Calculated properties

## Zr<sub>2</sub>SnSSe<sub>5</sub> (P3m1)
r2SCAN+D3(BJ) results
lowest optical phonon at the zone centre (negative if imaginary): 18.99 cm⁻¹

## Li<sub>2</sub>PdO<sub>2</sub> (Immm)
DFT-r2SCAN results
isochoric specific heat at 298 K: 0.614 J/(g K)

## SrHfWO<sub>6</sub> (P-31c), absolute temperature 300 K
DFT-r2SCAN results
frequency below which heat is carried (50%): 49 cm-1
frequency below which heat is carried (90%): 145 cm-1

## CuSn (P2<sub>1</sub>/m)
SevenNet-l3i5 (machine-learned potential) results
volume: 19.0 Å³/atom
experiment: CuSn (P63/mmc): volume 19.33 Å³/atom (diffraction)

## MnHf(AsO4)2 (I-4m2)
r2SCAN+U results
electrons per atom (filled shells, As 4p): 1.2
band centre from the valence band top (filled shells, As 4p): -6.04 eV
electrons per atom (filled shells, O 2p): 5.0
band centre from the valence band top (filled shells, O 2p): -3.73 eV

## cubic NbN(100)/tetragonal Ba<sub>2</sub>HfS<sub>4</sub>(001) interface
r2SCAN+rVV10 results
shortest distance across: 2.78 Å
interface dipole: -0.0933 eV

## Y<sub>4</sub>O<sub>4</sub>S<sub>3</sub> (Amm2)
DFT-r2SCAN results
elastic constant (C44): 49.2 GPa
elastic constant (C55): 22.3 GPa
elastic constant (C66): 66.8 GPa

## ZrNbO4F (P2221)
DFT-r2SCAN results
shear modulus: 68.1 GPa
Young's modulus: 178 GPa
Poisson ratio: 0.31
density: 4.75 g/cm³
hydrostatic bulk modulus: 149 GPa
universal anisotropy index: 1.3

## LaAg2Sn2 (C2/m)
DFT-r2SCAN results
mean Bader charge (La): 1.49 e
mean Bader charge (Ag): -0.37 e
mean Bader charge (Sn): -0.37 e

## Ba<sub>2</sub>Mn<sub>2</sub>CoNiP<sub>4</sub> (C222)
SOGGA11 results
volume: 18.9 Å³/atom

## C<sub>3</sub>N<sub>2</sub>H<sub>4</sub>I (C2/m), isolated sheet, 1-layer-thick film
DFT (LDA) results
cleavage energy: 0.28 J/m2

## V2SiO5 (Fddd)
r2SCAN+U results
energy above hull: 0.0 meV/atom
density: 3.88 g/cm³

## ScCoSi (Pnma)
DFT-r2SCAN results
formation energy: -0.79 eV/atom

## CuPN2 (I-42d)
DFT-r2SCAN results
volume: 9.6 Å³/atom

## TlMgUBr<sub>6</sub> (P-31c)
r2SCAN+U results
electron mass (in the ab plane): 1.1 m_e
electron mass (along c): 3.1 m_e

## HfZrSeS<sub>5</sub> (Pm)
r2SCAN+SOC results
remark: The undoped crystal's own electrons and holes change the coefficient by 10 μV/K or more up to 10¹⁸ per cm³ at 900 K, and the second set's often at heavier doping and lower temperature too. Those values hang on the gap, and on giving electrons and holes the same relaxation time. r2SCAN usually makes a gap too narrow. HSE06 gives these bands a gap of 1.76 eV
undoped Seebeck coefficient (600 K): -358 μV/K
undoped Seebeck coefficient (900 K): -312 μV/K

## Ba<sub>3</sub>Fe<sub>2</sub>TiO<sub>8</sub> (Ama2)
r2SCAN+U results
shear modulus: 61.8 GPa
Young's modulus: 156 GPa
Poisson ratio: 0.26
density: 5.78 g/cm³
hydrostatic bulk modulus: 109 GPa
universal anisotropy index: 0.36

## Cd<sub>2</sub>ZnO<sub>3</sub> (Imm2), Li on the Cd site (LiCd)
r2SCAN with HSE06 band edges results
remark: further charges may be stable
unpaired electrons (charge 0): 1
unpaired electrons (charge -1): 0.00

## Cu<sub>3</sub>SnTe<sub>4</sub> (I-42m)
r2SCAN+rVV10 results
magnetic moment: 0.00 μB/atom

## HoCoGa (Pnma)
DFT-r2SCAN results
remark: metallic, and in good metals electrons carry most of the heat
bulk over shear modulus: 1.75
longitudinal sound speed: 4.00 km/s
transverse sound speed: 2.28 km/s
mean sound speed: 2.54 km/s
Debye temperature: 290 K
minimum lattice thermal conductivity: 0.70 W/(m K)

## Y<sub>3</sub>PdZn<sub>3</sub>Ge<sub>2</sub> (P-62m)
DFT-r2SCAN results
states at the Fermi level: 0.36 per eV per atom

## MnAu<sub>4</sub>Zn<sub>5</sub> (P4/mmm)
DFT-r2SCAN results
resistivity times mean free path along worst axis: 30.6 ×10⁻¹⁶ Ω m²

## LiNb<sub>3</sub>O<sub>8</sub> (lithium triniobate) (C2/c)
DFT-r2SCAN results
nearest neighbours (Nb–O): 1.84 Å
nearest neighbours (Li–O): 2.10 Å

## CuV<sub>3</sub>O<sub>8</sub> (Cm)
DFT-r2SCAN results
shear modulus: 26.1 GPa
Young's modulus: 70.6 GPa
Poisson ratio: 0.35
density: 3.86 g/cm³
hydrostatic bulk modulus: 53.0 GPa